DFT results

an estimate of Ce³⁺'s light (PBEsol ΔSCF and a learned potential's force constants) gives Ca2BeF6 (C2/c) a Ce(III) luminescence Stokes shift (est.) of 0.54 eV and an estimated PL linewidth of each Ce(III) doublet component at T = 300 K of 289 meV. an estimate of Ce³⁺'s light (PBEsol ΔSCF and a learned potential's force constants) predicts that alpha-Sr3(PO4)2 (R-3m) has a Ce(III) luminescence Stokes shift (est.) of 0.06 eV and an estimated PL linewidth of each Ce(III) doublet component at T = 300 K of 99 meV.